Computed values

La₂MgMnO₆ (R3̄, No. 148)
functional: r2SCAN+U
√⟨u²⟩ per Cartesian component for La at 0 K: 0.034 Å
√⟨u²⟩ per Cartesian component for Mg at 0 K: 0.046 Å
√⟨u²⟩ per Cartesian component for Mn at 0 K: 0.033 Å
√⟨u²⟩ per Cartesian component for O at 0 K: 0.058 Å

beta-germanium disulphide, S-site vacancy, site 4e at 0.33 0.03 0.8
functional: r2SCAN+rVV10 with HSE06 band edges
N_unpaired (q = +2): 0.00
N_unpaired (q = 0): 0.00
N_unpaired (q = -1): 1
N_unpaired (q = -2): 0.00

CsRb₂PdF₅ (P4/mbm, No. 127), p-type transport
functional: HSE06 with spin–orbit coupling
remark: The holes are so heavy that they may hop rather than move in bands, which the calculation assumes
Seebeck coefficient α for a doping density of 1e+18/cm³ at room temperature: 797 μV/K
Seebeck coefficient α for a doping density of 1e+19/cm³ at room temperature: 598 μV/K
Seebeck coefficient α for a doping density of 1e+20/cm³ at room temperature: 400 μV/K
Seebeck coefficient α for a doping density of 1e+21/cm³ at room temperature: 202 μV/K

amorphous Ga₀.₆₃Zn₀.₃₇O₁.₃₁₅
functional: r²SCAN
remark: a learned potential made the glass
static relative permittivity: 11.386

Nb₆W₂Mo (C2/m, No. 12)
functional: r²SCAN
total DOS at the Fermi energy calculated with SOC: 0.94 per eV per atom

RbBiBr₄ (C2/c, No. 15)
functional: r2SCAN+rVV10
effective mass of electrons: 3.40 m0

monoclinic Cu2GeS3 (Cc)
functional: HSE
calculated smallest direct band-gap energy Eg,dir: 1.35 eV
crystal density: 4.39 g/cm³
ΔE vs. competing phases: -27 meV atom⁻¹
measured: band gap 1.65 eV (powder, 295 K, quantum-efficiency edge), density 4.36 g/cm³

YNiCuGa₂ (I4̄m2, No. 119)
functional: r²SCAN
size of the Ga NMR quadrupolar coupling CQ: 15.5 MHz
highest ν_NQR(Ga): 8.28 MHz

La₀.₃₇₅Bi₀.₆₂₅VO₄ (I4₁/amd, No. 141), statistically disordered mixed crystal
functional: HSE
calculated E_gap with SO coupling: 4.05 eV
calculated bandgap bowing coefficient b: 0.76 eV
optical bowing coefficient including spin–orbit interaction: 1.09 eV

Ta₂Fe₆B (I4/mmm, No. 139)
functional: r²SCAN
size of the B NMR quadrupolar coupling CQ: 0.149 MHz
highest ν_NQR(B): 0.075 MHz

LaHfRh2 (P4/mmm)
functional: r²SCAN
DOS(EF): 0.81 per eV per atom

BaLa₂TiO₆ (C2/m, No. 12)
functional: r2SCAN+D3(BJ)-ATM
V/N: 15.4 Å^3/atom